orthorhombic Nd2SiO4Se (Pbcm) | r²SCAN | elastic constant (C44): 57.0 GPa | elastic constant (C55): 49.7 GPa | elastic constant (C66): 55.3 GPa
hexagonal GaPt2Mg (P63/mmc), (11-20) facet, 10.6-Å-thick slab | r2SCAN+SOC (remark: doubtful) | density of states within about 0.2 eV of the Fermi level: 0.444 states/eV per atom
ErPt3 (Pm-3m) | MS2 | formation energy: -1.05 eV/atom [experimental value: formation enthalpy = -370 kJ/mol (by direct synthesis calorimetry)]
triclinic Cd2Mg4Te3S3 (P1) | HSE06 | theoretical band gap: 2.50 eV
non-crystalline In0.49Sn0.28Si0.23O1.755 | r2SCAN with HSE06's shift (remark: a learned potential made the glass) | theoretical Tauc gap: 2.683 eV | refractive index at 633 nm: 1.959
monoclinic PtCu2O5 (C2/c) | r²SCAN | sizes of spin moments (with spin-orbit coupling, Cu): 0.82 μB
monoclinic Mn2TlS4 (P2/m) | r²SCAN | formation energy: -0.75 eV/atom
coesite (SiO2) (C2/c), B atom occupying a Si lattice site, Wyckoff position 8f (0.22, 0.41, 0.46) | r2SCAN with HSE06 band edges (remark: further charges may be stable) | unpaired electrons (charge 0): 1 | unpaired electrons (charge -1): 0.00
tetragonal RuNi2LaB (P4/mmm) | r²SCAN | electrons per atom (filled shells, La 5d): 2.3 | band centre from the Fermi level (filled shells, La 5d): -2.95 eV | electrons per atom (filled shells, La 4f): 0.3 | band centre from the Fermi level (filled shells, La 4f): -2.01 eV | electrons per atom (filled shells, Ni 3d): 8.8 | band centre from the Fermi level (filled shells, Ni 3d): -2.12 eV
monoclinic InAu2La8 (C2/m) | r²SCAN | electrons per atom (filled shells, In 5s): 1.2 | band centre from the Fermi level (filled shells, In 5s): -5.22 eV | electrons per atom (filled shells, In 5p): 2.2 | band centre from the Fermi level (filled shells, In 5p): -1.29 eV
TiFeRhAl (F-43m), (100) surface, ending in half a plane of FeRh over TiAl, from the bulk band edges | r²SCAN | surface ionization energy: 3.64 eV
orthorhombic CrZrSi (Pnma) | r²SCAN | rms displacement at 298 K (Si, a): 0.066 Å | rms displacement at 298 K (Si, b): 0.067 Å | rms displacement at 298 K (Si, c): 0.077 Å
hexagonal Ge2Sb2Te5 (P-3m1) | r2SCAN+D4 | volume: 30.1 Å³/atom
rhombohedral Ni3Pd3Fe2Mn (R32) | HSE06 | theoretical band gap: 0.00 eV
Ag2SO4 (011)/ThO2 (110) interface | r2SCAN+rVV10 | work of separation: 1.51 J/m² | shortest distance across: 2.20 Å | interface dipole: 2.06 eV
trigonal AlGa2As3 (P3m1) | HSEsol | theoretical band gap: 1.67 eV